{"formula": "C2H2BNF4", "sg": "P21", "xc": "r2SCAN+rVV10", "field gradient Vzz (B) [×10²¹ V/m²]": 0.93, "field gradient's asymmetry (B)": 0.04, "quadrupole coupling size (B) [MHz]": 0.909, "highest NQR line (B) [MHz]": 0.455, "field gradient Vzz (N) [×10²¹ V/m²]": -3.23, "field gradient's asymmetry (N)": 0.73}
{"formula": "Ba1 Sr3 Zn2", "sg": "P4mm", "xc": "DFT (PBEsol)", "lowest optical phonon at the zone centre (negative if imaginary) [cm⁻¹]": 32.57}
{"formula": "Ag1 Au1 Se3 Te1", "sg": "P21/m", "xc": "r2SCAN+rVV10 with HSE06 band edges", "n type limit below conduction band [eV]": -0.46}
{"formula": "Cu2 K1 S4 V1", "sg": "Ama2", "xc": "r2SCAN meta-GGA", "strongest infrared line [cm-1]": 484, "strongest infrared line's intensity [km/mol]": 243, "total infrared intensity [km/mol]": 1083, "highest polar longitudinal frequency [cm-1]": 497}
{"formula": "Hg1 La5 Te4", "sg": "I4/m", "xc": "r2SCAN+rVV10", "wavelength (dip in reflectance) [nm]": 510, "reflectance (dip in reflectance) [%]": 19}
{"formula": "Mg3FeO4", "sg": "Cmmm", "xc": "DFT (PBEsol)", "remark": "not the ground state", "energy of formation [eV/atom]": -2.2}
{"formula": "CdBeS2", "sg": "Pna21", "case": "interstitial Cd, in the growth that favours it most", "xc": "r2SCAN with HSE06 band edges", "formation energy with Fermi level in mid gap [eV]": 2.86}
{"formula": "Mn2 Ni4 Pd1 Pt1", "sg": "Pmm2", "xc": "optB88-vdW+SOC", "net moment [μB/atom]": 1.2}
{"formula": "Al3 Ge2 In3 Ni1", "sg": "P-62m", "xc": "DFT (PBEsol)", "energy of formation [eV/atom]": -0.1}
{"formula": "rhombohedral PdCoO2(01-12)/trigonal BaSb2O6(11-20) stack", "xc": "r2SCAN+rVV10 with HSE06 band edges", "remark": "this method failed a lab check: a barrier's change between two metals on one substrate", "electron barrier [eV]": 1.70, "hole barrier [eV]": 3.16}
{"formula": "Ge1 S2 Se2 Si1", "sg": "P21", "case": "superlattice period 2 + 2", "xc": "GLLB-SC", "mean electron mass [m_e]": 1.14}
{"formula": "Ca1 Fe1 Ir1 P2", "sg": "I-4m2", "xc": "HSE06 hybrid DFT", "density of states within about 0.4 eV of the Fermi level [states/eV per atom]": 0.217}
{"formula": "Sc3GaO6", "sg": "R3", "xc": "r2SCAN meta-GGA", "volume [Å³/atom]": 11}
{"formula": "Au3 Cr7 O12", "sg": "P-31m", "xc": "r2SCAN+U", "bulk modulus [GPa]": 162}
{"formula": "Ir1 La1", "sg": "Pnma", "xc": "r2SCAN meta-GGA", "nearest neighbours (Ir–Ir) [Å]": 2.82, "nearest neighbours (La–Ir) [Å]": 2.97}
{"formula": "Se5 Te1", "sg": "C2", "xc": "an independent-particle absorption spectrum (r2SCAN, shifted to HSE06's gap)", "calculated height of the onset of absorption above the band gap [eV]": 0.05, "birefringence at 589 nm": 1.755, "refractive index at 589 nm": 5.25}
{"formula": "Ca2 Cr1 O4", "sg": "C2", "xc": "r2SCAN+U", "mean Bader charge (Ca) [e]": 1.59, "mean Bader charge (Cr) [e]": 2.08, "mean Bader charge (O) [e]": -1.31}
{"formula": "SnSi6C7", "sg": "Imm2", "xc": "r2SCAN meta-GGA", "hole mass (harmonic mean over directions) [m_e]": 0.616}
{"formula": "O3 W1", "sg": "Pm", "xc": "r2SCAN shifted to the HSE06 gap", "refractive index at long wavelengths": 2.15, "electronic permittivity": 4.64, "refractive index at 589 nm": 2.25, "birefringence at long wavelengths": 0.111, "birefringence at 589 nm": 0.139, "Abbe number": 16, "observed": "O3 W1 (P21/c): refractive index 2.5 (single crystal, 298 K, mean of principal indices, modified Chaulnes method), electronic permittivity 5 (300 K), size of the birefringence 0.42 (single crystal, 298 K, maximum birefringence, modified Chaulnes method)"}
{"formula": "Hf3 O8 Si1", "sg": "I-42m", "xc": "HSE06 hybrid DFT", "calculated least direct gap [eV]": 6.57}
{"formula": "Zr2TiIr2In3", "sg": "Amm2", "case": "(010) surface, 19.3 Å film", "xc": "r2SCAN meta-GGA", "calculated band gap [eV]": 0.0}
{"formula": "Au3 Mg1 Sn4 Sr2", "sg": "P-4m2", "xc": "r2SCAN meta-GGA", "interband ε2 (0.5 eV)": 67, "interband ε2 (0.75 eV)": 28, "interband ε2 (1 eV)": 17, "interband ε2 (1.25 eV)": 16, "interband ε2 (1.5 eV)": 14, "interband ε2 (2 eV)": 15}
{"formula": "InGaBr4", "sg": "P2/c", "case": "(010) surface, ending in 2 Br over In, from the bulk band edges", "xc": "HSE06 hybrid DFT", "surface electron affinity [eV]": 3.5}
{"formula": "Cs3Ag", "sg": "P21/m", "xc": "r2SCAN meta-GGA", "density [g/cm³]": 2.63, "cohesive energy [eV/atom]": 1.19}
{"formula": "Na4 O10 Pa3", "sg": "I4/mmm", "xc": "r2SCAN meta-GGA", "states at Fermi level with spin-orbit coupling [per eV per atom]": 0.28}
{"formula": "MoSe2 on Bi2Te3", "xc": "r2SCAN+rVV10 with HSE06 band edges", "electron barrier from the lower sheet into the upper [eV]": 1.18}
{"formula": "6H-ZnS", "sg": "P63mc", "case": "Zn_{S} center, 2b site (1/3, 2/3, 0.96)", "xc": "r2SCAN with HSE06 band edges", "remark": "further charges may be stable", "zero phonon line (hole capture at charge +1) [eV]": 1.75, "relaxation energy (hole capture at charge +1) [eV]": 0.57, "mean phonon energy (hole capture at charge +1) [meV]": 23, "lower bound on the Huang Rhys factor (hole capture at charge +1)": 24.5, "classical barrier to nonradiative capture (hole capture at charge +1) [eV]": 0.60, "emission peak if radiative (hole capture at charge +1) [eV]": 1.17}
{"formula": "Al2 C2 Ta1 Zr3", "sg": "P-3m1", "xc": "r2SCAN meta-GGA", "density [g/cm³]": 6.684, "mean distance to the nearest neighbour [Å]": 2.439, "lattice constant a [Å]": 3.261, "lattice constant c [Å]": 28.74, "mean distance from the Zr site to its 3 nearest neighbours [Å]": 2.279}
{"formula": "AgTlTe", "sg": "Pnma", "case": "+1.6% biaxial strain in the (001) plane", "xc": "PET-OMat-S (machine-learned potential)", "volume [Å³/atom]": 29, "observed": "unstrained AgTlTe (Pnma): volume 27.44 Å³/atom (diffraction)"}
{"formula": "Cl3 I2 Tl5", "sg": "C2/m", "xc": "r2SCAN+rVV10", "electron mass (along b) [m_e]": 0.29, "electron mass (at 5° from the normal to the ab plane) [m_e]": 0.33, "electron mass (at 5° from a) [m_e]": 0.42}
{"formula": "Al1 Cu1 Se2", "sg": "R3m", "xc": "r2SCAN meta-GGA", "remark": "may be too low, without LO-TO splitting", "highest phonon frequency [cm-1]": 444}
{"formula": "ZrFe2SiP", "sg": "I4mm", "xc": "r2SCAN meta-GGA", "plasma frequency [eV]": 2.97, "rms Fermi velocity [×10⁵ m/s]": 3.02, "resistivity times mean free path [×10⁻¹⁶ Ω m²]": 19.2, "lowest plasma frequency [eV]": 2.54, "highest plasma frequency [eV]": 3.16, "resistivity times mean free path along best axis [×10⁻¹⁶ Ω m²]": 16.5}